Computed values

## magnesium mercury cadmium sulfide (MgHgCd2S4) in I-42m, Li on the Cd site (Li_Cd)
r2SCAN+rVV10 with HSE06 band edges results
remark: further charges may be stable
E(-/+) - E_VBM: 0.35 eV
E_CBM - E(-/+): 1.86 eV

## C10H6Br2Cl4CuN2 in C2/c
HSE06 results
calculated E_gap: 3.0 eV

## trigonal Si3N4(10-10) grown on orthorhombic ZrGeTe4(010)
r2SCAN+rVV10 results
separation work: 0.59 J/m2
closest atomic contact across the interface: 2.03 Å
interface dipole: 0.69 eV

## Zn2TaN3 in Cmc21, N vacancy, site 8b at 0.16 0.17 0.38
HSE06 results
E(2+/3+) - E_VBM: 0.05 eV
E_CBM - E(2+/3+): 3.44 eV
E(+/2+) - E_VBM: 0.68 eV
E_CBM - E(+/2+): 2.82 eV
E(0/+) - E_VBM: 2.55 eV
E_CBM - E(0/+): 0.95 eV

## monoclinic calcium acetylide-II
SevenNet-0 (machine-learned potential) results
V/N: 16 Å^3/atom
experimental value: CaC2 (P-1): volume 16.32 Å³/atom (diffraction)

## CaTiF6 (calcium hexafluorotitanate) in Fm-3m
r²SCAN results
shear modulus μ: 25.8 GPa
modulus of elasticity: 68.2 GPa
Poisson's ratio: 0.32
D_calc: 2.40 g/cm^3
bulk modulus B: 63.9 GPa
universal anisotropy factor AU: 7.7
experimental value: bulk modulus 29 GPa (powder, 295 K, high-pressure X-ray diffraction)

## Hf4PSe5 in C2/m
r²SCAN results
distance between the nearest hafnium and phosphorus atoms: 2.53 Å
distance between the nearest hafnium and selenium atoms: 2.65 Å

## Fe8Ni in I4/mmm, (310) surface
r²SCAN results
surface formation energy: 2.6 J/m2

## GaSiS in R-3m
r2SCAN+rVV10 results
V/N: 21 Å^3/atom

## hafnium tantalum niobium oxide (HfTaNb2O8) in C2/m
MS-PBEl results
density of states N(E) averaged over approximately EF ± 0.4 eV: 0.498 states/eV per atom

## MoCo3Si2Ge2 in P1
PET-OMat-S (machine-learned potential) results
vt (polycrystal): 3.104 km/s
ΘD (elastic): 440.9 K

## Co-Ni-Cu-Ga compound CoNiCuGa in F-43m
r²SCAN results
remark: metallic, and in good metals electrons carry most of the heat
B/G: 2.69
longitudinal sound velocity vL: 5.27 km/s
sound velocity vT (shear mode): 2.63 km/s
average sound speed v_avg: 2.95 km/s
Debye characteristic temperature: 388 K
minimum lattice thermal conductivity: 1.1 W/m-K

## potassium sodium vanadium chloride (K2NaVCl6) in Fm-3m
HSE06 results
calculated E_gap: 3.0 eV

## Y-Pd-Ag compound Y2PdAg in P4/mmm, -2% biaxial strain in the (110) plane
r²SCAN results
remark: without LO-TO splitting
highest-frequency Γ mode without LO–TO splitting: 182 1/cm

## francium rubidium silver telluride (FrRbAg2Te2) in P-3m1
r2SCAN+rVV10 results
ΔE_hull: 0.0 meV per atom
D_calc: 6.05 g/cm^3
formation energy per atom including spin-orbit coupling: -0.733 eV per atom

## RbSrUO4 in I4mm
r2SCAN+U results
U-site μ_spin magnitude (incl. SOC): 0.80 Bohr magnetons

## palladium thallium arsenide (Pd5TlAs) in P4/mmm, (100) surface, a half-occupied layer of Pd2Tl termination above Pd3As
r²SCAN results
half the trace of the surface stress tensor (tensile positive): 1.1 N/m

## Zr-Mn compound Zr3Mn in P4/mmm
r²SCAN results
electric field gradient (EFG) Vzz at manganese nuclei: -1.13 ×10²¹ V/m²
η of the EFG at Mn: 0.00
absolute value of eQV_zz/h at the manganese nucleus: 9.05 MHz
highest-frequency Mn NQR line: 2.72 MHz

## cubic lanthanum titanium trioxide in Pm-3m
r2SCAN+U results
total magnetic moment per atom: 0.2 μ_B/atom
experimental value: LaTiO3 (phase not stated): saturation moment per atom 0.0014 μB (4.2 K, weak ferromagnet)

## ZrO2 in Pca21, at 300 K
r²SCAN results
cubic-to-harmonic force ratio in percent at classical thermal displacements: 12
percent 4-phonon contribution to τ⁻¹ of heat-carrying phonons: 3
tunnelling contribution as a percentage of thermal conductivity: 6

## MgAl2Si2O8 in P-1
r2SCAN+rVV10 results
maximum acousto-optic figure of merit M2 for longitudinal waves: 0.30 10⁻¹⁵ s³/kg
highest value of the Brillouin figure n⁷p²/(ρv): 24.9 10⁻⁹ m² s/kg
mean refractive index change per unit pressure: 1.78 10⁻³ per GPa
max. stress optical coefficient (SOC): 2.91 per TPa

## TiV2N in P4/nmm
r²SCAN results
V/N: 12 Å^3/atom

## tetragonal AlInAs2(112) [zincblende (110)] with a tetragonal CdGeAs2(110) overlayer, fit 3
r2SCAN+rVV10 with HSE06 band edges results
remark: not checked against measurements
valence band step from the substrate to the film: 0.25 eV
conduction band step from the substrate to the film: -0.70 eV

## VNICl3, S substituting for Cl (site 3 of 3) in a sheet, 16.7% S
LDA results
remark: doubtful
total magnetic moment per cell: 0.018 Bohr magnetons
highest spin moment of any atom: 0.003 Bohr magnetons